MnIrGe2 (space group C2/m) was studied in r²SCAN, where its mean Bader basin volume (Mn) equals 10.9 Å³, its mean Bader basin volume (Ir) equals 19.4 Å³ and its mean Bader basin volume (Ge) equals 16.0 Å³.

Within r²SCAN, KGeON (space group Pca21) (remark: signs depend on the cell's orientation) is found to have a second-harmonic coefficient (d33) of 2.94 pm/V, a second-harmonic coefficient (d31) of -1.08 pm/V and a second-harmonic coefficient (d32) of -0.61 pm/V.

RhIrCuGa (space group F-43m) was studied in r²SCAN, where its mean Bader basin volume (Rh) equals 15.1 Å³, its mean Bader basin volume (Ir) equals 17.7 Å³, its mean Bader basin volume (Cu) equals 9.9 Å³ and its mean Bader basin volume (Ga) equals 10.1 Å³.

Si substituting for Ga (site 2 of 4) in delta-GaSe (space group P63mc) (1 in 24) was studied in HSE06+D3(BJ) (remark: doubtful), where its calculated widest gap near the Fermi level equals 1.536 eV. In the lab, GaSe (P63mc) shows a band gap of 2.3 eV (film, 3 layers, 77 K, scanning tunnelling spectroscopy).

Ca2SnSe2S (space group Imm2) ((001) in-plane biaxial strain of +1.5%) was studied in LDA, where its calculated band gap equals 1.31 eV.

AgZnGaTe3 (space group I-42d) was studied in r2SCAN+rVV10, where its mean electron mass equals 0.10 electron masses.

Conduction-band electrons in palmierite-type strontium orthovanadate was studied in HSE06 with spin–orbit coupling, where its highest power factor over relaxation time (300 K) equals 15 ×10¹⁰ W/(m K² s), its highest power factor over relaxation time (600 K) equals 23 ×10¹⁰ W/(m K² s) and its highest power factor over relaxation time (900 K) equals 24 ×10¹⁰ W/(m K² s).

Within r2SCAN+rVV10 with HSE06 band edges, TaAs(101) [I41md]/CaSnF6(01-12) [R-3] (remark: this method failed a lab check: a barrier's change between two metals on one substrate) is found to have an electron barrier of 0.88 eV and a hole barrier of 7.09 eV.

The neutral germanium vacancy (site 1 of 2) in Y6Ge3Se2Te (space group C2/m) (36-atom supercell, elemental reference states) was studied in r²SCAN, where its defect formation energy equals 2.46 eV.

Within strained cells' levels (r2SCAN, without spin-orbit coupling), CdAlON (space group Pmc21) is found to have a holes' deformation potential of 2.2 eV.

Within HSE, α-manganese telluride is found to have a calculated least direct gap of 2.15 eV and a calculated band gap with spin-orbit coupling of 1.06 eV. Experimentally, it has a smallest direct gap of 1.3 eV (NiAs type, approximate) and a band gap of 1.27 eV (NiAs type).

BaAl2Ge2 (space group I4/mmm) was studied in r²SCAN, where its wavelength (dip in reflectance) equals 490 nm and its reflectance (dip in reflectance) equals 53 %.

Within HSE06 with spin–orbit coupling, holes in CuSiAsS (space group R3m) is found to have a highest power factor over relaxation time (300 K) of 9.8 ×10¹⁰ W/(m K² s), a highest power factor over relaxation time (600 K) of 25 ×10¹⁰ W/(m K² s) and a highest power factor over relaxation time (900 K) of 42 ×10¹⁰ W/(m K² s).

ScZn12 (space group I4/mmm) was studied in r²SCAN, where its resistivity at 300 K of a square wire 8 nm wide in r2SCAN, with any correction for spin-orbit coupling equals 15.8 μΩ cm, its Drude lifetime of the electrons at 300 K in r2SCAN, with any correction for spin-orbit coupling equals 13.9 fs, its phonon-limited resistivity at 77 K by Ziman's formula in r2SCAN, with any correction for spin-orbit coupling equals 1.96 μΩ cm, its plasma energy in r2SCAN, with any correction for spin-orbit coupling equals 5.78 eV, its rise of the phonon-limited resistivity with temperature at 300 K in r2SCAN, with any correction for spin-orbit coupling equals 0.352 % per K and its ratio of the highest to the lowest resistivity by direction in r2SCAN, with any correction for spin-orbit coupling equals 1.78.

BaCu2F8 (space group I-4) was studied in r2SCAN shifted to the HSE06 gap, where its refractive index at long wavelengths equals 1.64, its electronic permittivity equals 2.70, its refractive index at 589 nm equals 1.68, its birefringence at long wavelengths equals 0.192, its birefringence at 589 nm equals 0.217 and its Abbe number equals 23.

CaCuIn3 (space group I4mm) was studied in r²SCAN, where its calculated band gap equals 0.00 eV.

KAl9O14 (space group P21/c) was studied in r²SCAN, where its mean electron mass equals 0.44 electron masses.

InGaSb2(100) [P-4m2] [zincblende (110)] deposited on Sr3SiO5(101) [P4/ncc] was studied in r2SCAN+rVV10, where its work of separation equals 0.76 J/m², its shortest distance across equals 2.12 Å and its interface dipole equals 1.46 eV.

Within GGA-PBEsol, Fe7Ni (space group Pmmm) (-1.5% biaxial strain in the (001) plane) is found to have a density of states within about 0.2 eV of the Fermi level of 1.188 states/eV per atom, a spin polarisation near the Fermi level of -8.89 %, a largest spin moment on one atom of 2.513 μB, an energy relative to the unstrained cell of 6.125 meV/atom and a mean in-plane stress, positive in tension of -6.065 GPa.

Within CAM-B3LYP, La4InSbS9 (space group P41212) (structure relaxed at the r²SCAN level) is found to have a calculated band gap of 6.00 eV. Experimentally, it has an optical gap of 2.07 eV.

Within r2SCAN+D3, indium niobate (InNbO4) (space group P2/c) is found to have a volume of 12.0 Å³ per atom. In the lab, it shows a volume of 11.96 Å³/atom (diffraction).

Within r2SCAN+U+rVV10, K2LiMnCl5 (space group Cmc21) is found to have a quadrupole coupling size (Mn) of 12.5 MHz and a highest NQR line (Mn) of 3.45 MHz.

The (110) face of magnesium acetylide (MgC2) (space group P42/mnm) (11.1 Å thick layer) was studied in HSE, where its calculated band gap equals 3.80 eV.

Within HSE06 with spin–orbit coupling, conduction-band electrons in Ca3Te2Se (space group Immm) is found to have a Seebeck coefficient at 300 K (doping 1e+18 per cm³) of -480 μV/K, a Seebeck coefficient at 300 K (doping 1e+19 per cm³) of -286 μV/K, a Seebeck coefficient at 300 K (doping 1e+20 per cm³) of -115 μV/K and a Seebeck coefficient at 300 K (doping 1e+21 per cm³) of -27 μV/K.

Cu2SiTe2Se (space group Cmc21) was studied in r²SCAN, where its electron mass (along c) equals 0.42 m_e, its electron mass (along b) equals 0.55 m_e and its electron mass (along a) equals 0.57 m_e.

rhombohedral aluminum carbide (calculated at 300 K) was studied in r²SCAN, where its median free path (heat carriers) equals 54 nm, its median speed (heat carriers) equals 5.8 km/s and its median lifetime (heat carriers) equals 9.2 ps.

Cs3Rh2F9 (space group P63/mmc) was studied in r²SCAN, where its rms displacement at 298 K (Cs, c) equals 0.179 Å, its rms displacement at 298 K (Cs, perpendicular to c) equals 0.158 Å, its rms displacement at 298 K (Rh, c) equals 0.144 Å, its rms displacement at 298 K (Rh, perpendicular to c) equals 0.131 Å, its rms displacement at 298 K (F, c) equals 0.172 Å and its rms displacement at 298 K (F, perpendicular to c) equals 0.164 Å.

Within HSEsol, Cu3Au-type PtCu3 is found to have a density of states within about 0.2 eV of the Fermi level of 0.253 states/eV per atom and a mean Fermi velocity of 9.131 10⁵ m/s.

NbPt2Zn (space group P4/mmm) was studied in r²SCAN, where its field gradient Vzz (Zn) equals -0.29 ×10²¹ V/m², its field gradient's asymmetry (Zn) equals 0.00, its quadrupole coupling size (Zn) equals 0.841 MHz and its highest NQR line (Zn) equals 0.252 MHz.

Within PBEsol on HSE06 bands with spin–orbit coupling, holes in LN-type zinc metastannate (remark: At their thermal speed the carriers would travel less than 0.5 nm between collisions, so transport in bands, which the calculation assumes, doesn't hold) is found to have a density of states mass of all valleys at 300 K of 8.0 m_e, an effective density of states at 300 K of 56 ×10¹⁹ per cm³, a modelled Seebeck coefficient at 1e18 per cm3 at 300 K of 730 μV/K, a modelled highest power factor at 300 K of 7.9 μW/(cm K²), an electronic permittivity of 4.20 and a static permittivity of 17.0.

Within r²SCAN, Ba6RhPd (space group P-31c) is found to have an energy of formation of -0.27 eV per atom.

VMo3 (space group Immm) was studied in GGA-PBEsol, where its lowest optical phonon at the zone centre (negative if imaginary) equals 188.2 cm⁻¹, its electron-phonon coupling constant λ equals 0.258 and its electrons' mean free path at 300 K equals 17.35 nm.